Simulation summary

Experiment gives N3 V1 Zn2 (alloy, P63mc) a band gap of 2.15 eV (film, optical transmittance edge). We ran r2SCAN on orthorhombic N3 V1 Zn2 (Imm2) and found that its calculated smallest direct gap is 2.21 eV.
We ran HSE06 on RbNa(NO3)2 (Pc) and found that its calculated smallest direct gap is 5.24 eV.
We ran HSE06 on triclinic C₂₈H₃₀N₄O₁₄S₂ (P1̄) and found that its calculated smallest direct gap is 4.27 eV and its calculated fundamental gap including spin–orbit effects is 4.23 eV.
We ran HSE06 on monoclinic Ba1 P2 (P2₁/c) and found that its calculated smallest direct gap is 1.12 eV and its calculated fundamental gap including spin–orbit effects is 1.12 eV.
When orthorhombic Co2 O8 Pa1 Re1 (Cmmm) is calculated with r²SCAN+U, the calculated smallest direct gap is 1.59 eV and the calculated fundamental gap including spin–orbit effects is 1.44 eV.
When rhombohedral Mn3 O25 P6 Si2 (R3̄) is calculated with r²SCAN+U, the calculated smallest direct gap is 2.23 eV.
We ran HSE06 on PX-phase PbTiO₃ and found that its calculated smallest direct gap is 3.45 eV.
Measurements on S2 Sb2 Se1 (alloy, Pnma) find a band gap of 1.42 eV (film, optical transmission). We ran HSE06 on orthorhombic S2 Sb2 Se1 (Pnma) and found that its calculated smallest direct gap is 0.84 eV, its calculated fundamental gap including spin–orbit effects is 0.72 eV and its calculated min. direct gap (incl. SOC) is 0.79 eV.
We ran HSE06 on PuH2Br6 (C2/c) and found that its calculated smallest direct gap is 1.62 eV.
We ran HSE06 on triclinic C₄H₈MgN₂O₈S (P1̄) and found that its calculated smallest direct gap is 4.56 eV and its calculated fundamental gap including spin–orbit effects is 4.54 eV.
We ran HSE06 on orthorhombic Cu1 F3 H4 N1 (Fdd2) and found that its calculated smallest direct gap is 4.41 eV.
When PbHfO3 (perovskite, Pbam) is measured, the band gap is 3.4 eV (optical measurement). When cubic PbHfO₃ (Pm3̄m) is calculated with HSE06, the calculated smallest direct gap is 3.50 eV and the calculated fundamental gap including spin–orbit effects is 3.12 eV.
Measurements on AuTeI (P21/c) find an optical gap of 0.9 eV (approximate value, spectral reflectance). We ran r²SCAN+rVV10 on AuTeI (P21/c) and found that its calculated smallest direct gap is 1.12 eV and its calculated fundamental gap including spin–orbit effects is 0.87 eV.
We ran HSE06 on PaCoSn (F-43m) and found that its calculated smallest direct gap is 1.41 eV.
We ran HSE06 on monoclinic Ba2 Cd2 Sb4 Th1 (C2/m) and found that its calculated smallest direct gap is 0.44 eV, its calculated fundamental gap including spin–orbit effects is 0.22 eV and its calculated min. direct gap (incl. SOC) is 0.25 eV.
When rhombohedral Fe1 Ni2 O24 P6 Ti3 (R3) is calculated with r²SCAN+U, the calculated smallest direct gap is 0.49 eV.
When Y2BeAlBO7 (P21) is calculated with r2SCAN, the calculated smallest direct gap is 5.79 eV.
When TlAcI (P-3m1) is calculated with r²SCAN+rVV10, the calculated smallest direct gap is 0.52 eV and the calculated fundamental gap including spin–orbit effects is 0.34 eV.
We ran r²SCAN+U on orthorhombic Cs1 Gd1 Mn1 O3 (Cmcm) and found that its calculated smallest direct gap is 2.46 eV.
When double perovskite Ba₂LuTaO₆ is calculated with PBE0, the calculated smallest direct gap is 5.83 eV, the calculated fundamental gap including spin–orbit effects is 5.75 eV, the crystal density is 8.19 g cm⁻³ and the decomposition energy (negative if stable) is -77 meV per atom.
When rhombohedral In1 Na1 Se2 (R3̄m) is calculated with HSE06, the calculated smallest direct gap is 2.14 eV.
When Sr3S2Cl2 (C2/m) is calculated with HSE06, the calculated smallest direct gap is 4.53 eV and the calculated fundamental gap including spin–orbit effects is 4.25 eV.
When CsAgZrSeS2 (P21/m) is calculated with HSE06, the calculated smallest direct gap is 1.24 eV and the calculated fundamental gap including spin–orbit effects is 1.12 eV.
When triclinic C₁₆H₁₈ClNO₃ (P1̄) is calculated with HSE06, the calculated smallest direct gap is 2.20 eV and the calculated fundamental gap including spin–orbit effects is 1.90 eV.